Simulation summary

compound & symmetry & system & theory & remark & result & lab value \\
\hline
1L MoSe₂ contacted by PdBi₂ & - & - & r2SCAN+rVV10 with HSE06 band edges & this method failed a lab check: a barrier's change between two contacts, against spectra & n-type Schottky barrier 0.411 eV; p-type Schottky barrier 1.394 eV & - \\
Fm-3m ThSe(100) on Pnma NdScO3(101) & - & - & r2SCAN+rVV10 with HSE06 band edges & this method failed a lab check: a barrier's change between two metals on one substrate; 4f levels left out & n-type Schottky barrier 1.26 eV; p-type Schottky barrier 4.86 eV & - \\
CrCl3 & C2/m & - & r2SCAN+U+rVV10 & - & volume 22 A^3/atom & CrCl3 (P3212): volume 22.60 Å³/atom (diffraction) \\
ZnInGaSe₂S₂ & P1, triclinic & electrons in the conduction band & r2SCAN + spin-orbit coupling & - & thermopower at 900 K for a doping level of 1e+18 cm⁻³ -439 μV K⁻¹; thermopower at 900 K for a doping level of 1e+19 cm⁻³ -247 μV K⁻¹; thermopower at 900 K for a doping level of 1e+20 cm⁻³ -98 μV K⁻¹ & - \\